DFT results

crystal; symmetry; case; method; remark; computed band gap [eV]; experimental value
LaRuIn; P-62m; -; r2SCAN; -; 0.00; -
Ta2V4CN2; C2, monoclinic; keeping the Ta2Nb4CN2 lattice; BEEF-vdW; -; 0.00; -
Rb2BaI4; I-42d; -; HSE06; -; 4.75; -
Rh6CuIn5; Cmmm, orthorhombic; -; HSE06; -; 0.00; -
AgPuBr6; C2/m; -; HSE06; -; 0.91; -
Ti5Zr; P-62m, hexagonal; keeping the Ti5Ta lattice; SCAN+rVV10; -; 0.00; -
KMgP; P4/nmm, tetragonal; -; HSE06; -; 2.50; -
Na2SICl3Br2; Fmm2, orthorhombic; -; TASK; -; 1.85; -
Ba2CrAmO6; Fm-3m, cubic; -; HSE06; -; 1.99; -
Rh2WO6; P4_2/mnm, tetragonal; (001)-oriented surface, 4.5 Å thick film; BLYP; -; 0.00; -
InGa3Al2As2Sb4; P1, triclinic; ordered, space group P1, 36% unlike pairs; HSE06; -; 0.90; -
CsLiSrCl4; P2_1/m, monoclinic; -; HSE06; -; 6.50; -
W2FeB2; P4/mbm, tetragonal; -; r2SCAN; -; 0.00; -
AgPuRuO6; C2/c, monoclinic; -; HSE06; -; 1.29; -
SrAlSi; Cmcm, orthorhombic; keeping the CaAlSi lattice; HLE17; -; 0.00; unstrained SrAlSi (phase not stated): band gap = 0 eV (a metal, no gap)
Ni3TiSb2(PO4)6; R3, rhombohedral; -; HSE06; -; 2.47; -
KFe(SeO4)2; R-3, rhombohedral; -; HSE06; -; 3.94; -
rhombohedral PrAlO3; -; -; r2SCANh; 4f levels left out; 5.31; -
BaBiO3; P-1; -; PBEsol; -; 0.00; -
ordered In0.2Ga0.8P; R3m, rhombohedral; [0001] axis strained by +2%, remaining dimensions unchanged; HSE06; -; 1.84; -
Mg2PN3; Cmc2_1, orthorhombic; -; GW (G₀W₀@r2SCAN); -; 5.83; band gap = 5.3 eV (powder, N K-edge X-ray emission and absorption spectroscopy)
La2Cu; I4/mcm, tetragonal; -; HSEsol; -; 0.00; -
CeV2O5; Cmcm, orthorhombic; -; HSE06; -; 0.71; -
Ga2Al5P4Bi3; R3m, rhombohedral; -; r2SCAN; -; 0.00; -
Zn3AsCl3; Pm, monoclinic; -; DD-RSH-CAM; -; 2.98; -
K2HfWO6; Fm-3m, cubic; -; HSE06; -; 3.43; -
Cr2V2OF6; Fd-3m; -; HSE06; -; 2.16; -
argentojarosite (AgFe3(SO4)2(OH)6); -; -; HSE06; -; 3.51; -
Cs5P5Se12; P-4, tetragonal; -; HSEsol; -; 2.25; optical gap = 2.17 eV (approximate absorption edge)
Th3ZrO8; Pm-3m; -; r2SCAN; -; 4.11; -
Ba2SbO5; Pnma, orthorhombic; -; HSE06; -; 0.20; -
SrMnNiAs2; I-4m2, tetragonal; -; PBEsol+DMFT; -; 0.00; -